DFT results

| Compound | Space group | System | Functional | Remark | Average volume per atom [Å³ per atom] | experiment |
|---|---|---|---|---|---|---|
| Sr₃In₂O₆ | I4/mmm, #139 | +0.75% biaxial strain in the (001) plane | MACE-MPA-0 (machine-learned potential) | - | 16.5 | - |
| YSc₃Ir₇Ge₆ | Im-3m, #229 | random alloy | r2SCAN meta-GGA | - | 16.2 | - |
| SrGeSe₂ | P2₁/c, #14 | - | HSE06+D3 | - | 25.9 | - |
| titanium orthosilicate (TiSiO₄) | Cmmm, #65 | - | r2SCAN meta-GGA | - | 9.1 | - |
| Ti₄In₃ | P6₃/m, #176 | - | r2SCAN meta-GGA | - | 19.2 | - |
| Nb₃W₅ | Cmmm, #65 | - | DFT (PBEsol) | - | 16.3 | - |
| GeAsTe₃ | R-3, #148 | - | HSE06 hybrid DFT | - | 37.3 | - |
| BaSr₂Ga₄O₉ | R32, #155 | - | r2SCAN meta-GGA | doubtful | 12.2 | - |
| M-type lutetium tantalate | C2/c, #15 | - | HSE06 hybrid DFT | - | 12.0 | LuTaO4 (P2/c): volume = 11.92 Å³/atom (diffraction) |
| C₁₆H₁₁N₅O₇ | P-1, #2 | - | r²SCAN+rVV10 | - | 9.6 | - |
| C₁₂H₈CuMo₃N₄O₁₁ | P-1, #2 | - | r²SCAN+rVV10 | - | 10.9 | - |
| Y₃Hf₅Si₅ | P4/mbm, #127 | - | r2SCAN meta-GGA | - | 20.5 | - |
| B5Bi2As2Sb | R3m | - | revTPSS | - | 17.2 | - |
| HfPtS₄ | P1, #1 | at 3 GPa | rev-vdW-DF2 | - | 19.1 | - |
| Pt2Mo-type MoNi₂ | Immm, #71 | - | r²SCAN+rVV10 | - | 11.9 | - |
| CuGa₃P₂Se₂ | P-4m2, #115 | - | AM05 | - | 20.9 | - |
| TeSeF | P-1, #2 | - | r²SCAN+rVV10 | - | 22.2 | - |
| Fe2RhPd2 | C2/m | - | r2SCAN meta-GGA | - | 13.8 | - |
| L1₁-ordered PtCu | - | -1.6% biaxial strain in the (10-10) plane | EAM (force field) | - | 12.6 | - |
| ordered MgTe₀.₂Se₀.₈ | I-4m2, #119 | - | r²SCAN+rVV10 | - | 27.4 | - |
| KGaTe₂ | I-42d, #122 | - | r²SCANh | - | 36.3 | - |
| NiO | R-3m | -3% uniaxial strain along [1-100] | PBEsol+U | - | 8.5 | unstrained NiO (Fm-3m): volume = 9.08 Å³/atom (diffraction) |
| CaNi₄Zn | P-6m2, #187 | - | r2SCAN meta-GGA | - | 13.9 | - |
| ordered Cd₀.₅Mg₀.₅S₀.₅Te₀.₅ | I-4m2, #119 | at 6 GPa | r2SCAN meta-GGA | - | 21.6 | - |